Computed values

vdW-DF2 run on phenacite (Be2O4Si) finished: isotropic shear modulus = 98.6 GPa, isotropic Young's modulus = 248 GPa, isotropic Poisson's ratio = 0.259, elastic constant C11 = 307 GPa, elastic constant C12 = 124 GPa, elastic constant C13 = 78.9 GPa; vs measured: shear modulus = 98.9 GPa (isotropic average of measured elastic constants), C11 = 341.9 GPa, C12 = 148 GPa (phenacite, single crystal, 298 K), C13 = 136 GPa (phenacite, single crystal, 298 K)
GGA-PBEsol run on NaCl-type TeYb finished: isotropic shear modulus = 31.2 GPa, isotropic Young's modulus = 75.9 GPa, isotropic Poisson's ratio = 0.217, elastic constant C11 = 122 GPa, elastic constant C12 = 5.9 GPa, elastic constant C13 = 5.9 GPa